DFT (PBE) predicts that TiMo2 [#139] has a DOS near EF (about ±0.2 eV) of 0.808 states/eV per atom and an average vF of 4.701 10⁵ m/s.

r2SCAN meta-GGA predicts that SrAl2O(BO3)2 [R-3c] has a V/N of 13.9 Å³/atom. Experimentally, it has a volume of 13.76 Å³/atom (diffraction).

GW (G0W0@PBEsol) predicts that rocksalt MgS [#225] (-3% uniaxial strain along [110]) has a calculated lowest direct band-gap energy E_dir of 5.126 eV.

GFN1-xTB (tight binding) gives GaN a Hill shear modulus of 52.92 GPa, an E_Hill of 134.4 GPa, a single-crystal elastic constant C11 of 175.6 GPa, a single-crystal elastic constant C12 of 64.42 GPa, a single-crystal elastic constant C13 of 49.41 GPa and a single-crystal elastic constant C33 of 201.2 GPa. Experimentally, GaN (P63mc) has a shear modulus of 121 GPa (hexagonal, Voigt average of measured single-crystal stiffnesses), a Young's modulus of 287 GPa (wurtzite), a C11 of 390 GPa (298 K), a C12 of 145 GPa (single crystal, 300 K), a C13 of 106 GPa (single crystal, 300 K) and a C33 of 398 GPa (single crystal, 300 K).